When Pd2PtAu (R-3m) is calculated with r2SCAN, the heat of formation is -0.04 eV/atom.
We ran r2SCAN on strontium bromide (SrBr2) (P-3m1, no. 164) and found that its heat of formation is -2.38 eV/atom. As measured, SrBr2 (P4/n) has a formation enthalpy of -717.97 kJ/mol (298 K).
We ran r2SCAN on BiY2I (P4/mmm, no. 123) and found that its heat of formation is -0.89 eV/atom.
When Hg4SF2 (Pnn2, no. 34) is calculated with r2SCAN+D4, the heat of formation is -0.80 eV/atom.
When D023 HfAl3 (I4/mmm) is calculated with r2SCAN+rVV10, the heat of formation is -0.44 eV/atom. In experiments on it, the formation enthalpy is -148 kJ/mol (at 300 K, by direct drop calorimetry).
When Ni4V3Sb4 (I-42m, no. 121) is calculated with r2SCAN+rVV10, the heat of formation is -0.24 eV/atom.
We ran PBE on Ba3Te4 (Immm, no. 71) and found that its heat of formation is -1.46 eV/atom.
We ran r2SCAN on sodium ferrate (Na2FeO4) (Cmcm, no. 63) and found that its heat of formation is -1.47 eV/atom. When Na2FeO4 (phase not stated) is measured, the formation enthalpy is -251 kcal/mol.